r2SCAN+rVV10 gives ScAl3C3 (P63/mmc) a hole effective mass in the heaviest direction of 1.11 m_e, a splitting between the top two valence bands at the VBM of 0.38 eV, a smallest splitting between the lowest and next conduction bands near the conduction band minimum of 0.10 eV, a smallest energy separation to the next band among states near the valence band maximum of 0.29 eV and a limited conduction-band density-of-states mass of 1.11 m_e.
GGA-PBE gives C15 TaV$_{2}$ an atomic volume of 15.2 Å3/atom. As measured, TaV2 (Fd-3m) has a volume of 15.29 Å³/atom (diffraction).
GW (G₀W₀@PBE) predicts that rock salt lithium chloride (Fm-3m) has a theoretical direct gap E$_{g}$,dir of 9.140 eV. As measured, it has a band gap of 9.4 eV (rock salt, mostly low-temperature values).
GGA-PBEsol predicts that purple plague (AuAl2) (Fm-3m) (-0.8% biaxial strain in the (110) plane) (remark: without LO-TO splitting) has a highest Γ-point phonon frequency of 274 1/cm.